First-principles data

## Hg3OI in C2/m, #12
r²SCAN+rVV10 results
calculated minimum direct band gap: 0.21 eV

## LiNi2FeO4 in I4/mmm, #139
r²SCANh results
calculated minimum direct band gap: 2.97 eV
calculated density: 5.74 g/cm3

## Cs2Ca(SeO3)2 in R-3m, #166
hybrid DFT (HSE06) results
calculated minimum direct band gap: 5.98 eV

## rhombohedral perovskite lanthanum gallate
hybrid DFT (HSE06) results
calculated minimum direct band gap: 5.60 eV
expt.: LaGaO3 (Pnma): band gap = 4.4 eV